Task: estimate the r²SCAN+SOC result for Na2C6O4Br2·4H2O in P-1.
Answer: intrinsic conductivity per unit relaxation time (σ/τ) along the best-conducting principal axis at T = 900 K 0.0013 ×10¹⁸ per Ω m s, intrinsic conductivity per relaxation time σ/τ at 900 K along the second most conductive axis 0.00023 ×10¹⁸ per Ω m s and relaxation-time-normalized conductivity at 900 K (undoped, third-highest principal value) 7.3e-05 ×10¹⁸ per Ω m s

Task: estimate the r²SCAN shifted to the HSE06 gap result for CdO in P6_3/mmc.
Answer: refractive index extrapolated to infinite wavelength 2.22, high-frequency dielectric constant 4.95, real part of the complex refractive index at 589 nm 2.27, long-wavelength Δn 0.032, refractive-index anisotropy at 589 nm 0.263 and threshold energy for direct absorption of 1 per micrometer 1.39 eV
In experiments on CdO (Fm-3m), the refractive index is 2.49 (at 670.8 nm, 298 K) and the electronic permittivity is 5.4.

Task: estimate the r²SCAN+SOC result for NaMnBrCl2 in Cmcm.
Answer: magnetic anisotropy constant K 0.068 MJ/m³ and MAE 0.049 meV per magnetic atom

Q: What does r²SCAN+rVV10 give for K3Na2TlCl6 in C2/m?
A: The ΔHf is -2.0 eV atom⁻¹.

Task: estimate the DFT-r2SCAN result for Ba2Mg(BO3)2 in R-3m.
Answer: cell volume per atom 12 Å3/atom
As measured, Ba2Mg(BO3)2 (R-3m) has a volume of 12.38 Å³/atom (diffraction).

Q: What does DFT-HSE06 give for ordered Sn0.5Ge0.5S2 in I-4 (+3% biaxial strain in the (100) plane)?
A: The unit cell dimension c is 9.674 Å, the mass density is 3.118 g/cm³, the mean NN distance is 2.258 Å, the shortest S–neighbor distance in the first coordination shell is 2.222 Å and the maximum first-shell bond length around sulfur is 2.424 Å.

Task: estimate the PET-OMAD-S+D3(BJ) (machine-learned potential) result for Ga4NP2As in I-42m (+5.4% shear strain between [110] and [001]) (remark: without LO-TO splitting).
Answer: highest Γ-point phonon frequency 555 1/cm

Q: What does DFT-r2SCAN give for CsGa(SeO4)2 in P-3?
A: The distance to the convex hull is 0.0 meV atom⁻¹, the cohesive energy is 3.85 eV atom⁻¹ and the mass density is 4.15 g/cm³.

Q: What does DFT-r2SCAN give for SrAu4Ga2Sn in R-3m?
A: The L* (CIELAB colour) is 89, the CIELAB red-green coordinate a* is 2, the CIELAB b* is -3 and the CIELAB chroma is 4.

Q: What does r²SCAN+rVV10 give for C16H15N2O3P in P-1?
A: The 2p-projected electron count per O site in the occupied bands is 5.0, the band center ε_2p − E_VBM of occupied O states is -2.49 eV, the 2p-projected electron count per N site in the occupied bands is 3.6 and the band center ε_2p − E_VBM of occupied N states is -4.71 eV.

Task: estimate the DFT-r2SCAN result for Sr2Rh2Sb in C2/c (remark: metallic, and in good metals electrons carry most of the heat).
Answer: bulk modulus divided by modulus of rigidity 2.25, longitudinal acoustic velocity 4.00 km s⁻¹, shear sound velocity 2.11 km s⁻¹, Debye velocity 2.36 km s⁻¹, ΘD 243 K and κL,min 0.55 W m-1 K-1

Task: estimate the DFT-r2SCAN result for a dilute Si solute in stannite Cu2HgSnSe4 in I-42m (remark: it replaces Sn; with a chemical potential of -0.57 eV for the replaced atom).
Answer: solution energy relative to the elemental solute -0.58 eV

Task: estimate the DFT-r2SCAN result for Co3MnN4 in I-42m (remark: metallic, and in good metals electrons carry most of the heat).
Answer: bulk modulus divided by modulus of rigidity 2.44, longitudinal acoustic velocity 6.33 km s⁻¹, shear sound velocity 3.26 km s⁻¹, Debye velocity 3.65 km s⁻¹, ΘD 506 K and κL,min 1.6 W m-1 K-1

Task: estimate the DFT-r2SCAN result for Ni5Cu2Ga in I4/mmm.
Answer: mean Ni Bader volume 11.1 Å3, mean Cu Bader volume 10.9 Å3 and mean Ga Bader volume 10.8 Å3

Task: estimate the r²SCAN+rVV10 with HSE06 band edges result for P on Se's site in In3AsSe3 in Cm (site 2a at 0.68 0 0.53, in the growth that favours it most) (remark: further charges may be stable).
Answer: formation energy in the +1 charge state with the Fermi level at the valence band maximum 0.88 eV, formation energy in the 0 charge state with the Fermi level at the valence band maximum 0.87 eV and formation energy in the -1 charge state with the Fermi level at the valence band maximum 1.34 eV

Q: What does DFT-r2SCAN give for Zr3PdAu2Al3 in P-62m?
A: The second-order elastic constant C11 is 226 GPa, the second-order elastic constant C12 is 97.5 GPa, the second-order elastic constant C13 is 113 GPa, the second-order elastic constant C33 is 221 GPa and the second-order elastic constant C44 is 96.2 GPa.

Task: estimate the DFT-HSE06 result for Fr3SbTe4 in I-43m.
Answer: calculated lowest direct bandgap 1.60 eV

Task: estimate the DFT-r2SCAN result for the Cl-vacancy pair (Cl_{S}–V_{Zn}) in sphalerite (ZnS) (remark: the host may rearrange around Cl_S–v_Zn(+1)).
Answer: trap level Et − Ev (+1/-1) 0.13 eV

Q: What does HSE06+SOC give for TiS3 in Cmcm?
A: The intrinsic carrier density at 600 K is 4.3e+15 per cm³ and the intrinsic carrier density at 900 K is 2.2e+17 per cm³.

Q: What does r²SCAN+rVV10 give for BaGa2Se2S2 in Cccm?
A: The distance to the convex hull is 11 meV atom⁻¹, the cohesive energy is 4.17 eV atom⁻¹ and the mass density is 4.37 g/cm³.

Task: estimate the DFT-HSE06 result for a CuAlTe2(110)/CdSnAs2(110) heterostructure (remark: not checked against measurements).
Answer: band offset VBM(CuAlTe2) − VBM(CdSnAs2) -0.06 eV and band offset CBM(CuAlTe2) − CBM(CdSnAs2) 1.87 eV

Task: estimate the DFT-HSE06 result for La2Mo2O9 in P1.
Answer: calculated Eg 4.2 eV

Task: estimate the PBEsol+D3(BJ) result for SrAl2As2(11-20) surface in P6_3/mmc (4.0 Å film).
Answer: surface ionization potential 3.3 eV

Task: estimate the r²SCAN+U shifted to the HSE06 gap result for Ca3Fe2Si4O14 in C2/c.
Answer: refractive index extrapolated to infinite wavelength 1.78, high-frequency dielectric constant 3.16, real part of the complex refractive index at 589 nm 1.82, long-wavelength Δn 0.069, refractive-index anisotropy at 589 nm 0.092 and reciprocal dispersive power 24

Q: What does DFT-r2SCAN give for Mg2IrZn2 in C2/c?
A: The λ_dip (reflectance) is 410 nm and the dip reflectance is 46 %.

Task: estimate the r²SCAN+U result for CeIn2GaBr6 in P2_1/c.
Answer: ΔHf -1.3 eV atom⁻¹

Task: estimate the r²SCAN+rVV10 with HSE06 band edges result for V(110) on LaYO3(100) (remark: this method failed a lab check: a barrier's change between two metals on one substrate).
Answer: Schottky barrier to the conduction band 1.81 eV and Schottky barrier to the valence band 4.54 eV

Task: estimate the DFT-HSE06 result for CuPtF6 in P-1.
Answer: calculated Eg 3.2 eV

Task: estimate the DFT-HSE06 result for BiPS4(112) surface in Ibca (S-terminated, with S, a half-occupied layer of S and 2 S beneath, from the bulk band edges).
Answer: CBM depth below vacuum 4.6 eV

Task: estimate the DFT-HSE06 result for Li2CdGeBr6 in R3.
Answer: calculated Eg 3.4 eV

Task: estimate the DFT-r2SCAN result for Cs2GdYO4 in P-3m1.
Answer: paramagnetic Curie temperature θp -24 K

Task: estimate the DFT-r2SCAN result for SrAuF4 in I4/mcm (at 300 K).
Answer: lattice component of thermal conductivity (κl) 4.0 W m-1 K-1, lattice contribution to thermal conductivity in the isotopically pure limit 4.0 W m-1 K-1, κL at 100 nm grain size 2.7 W m-1 K-1, lattice component of thermal diffusivity 1.7 mm²/s, CV 2.36 MJ/(m³ K) and anharmonic phonon line width in % of frequency (heat-capacity-weighted average) 3.2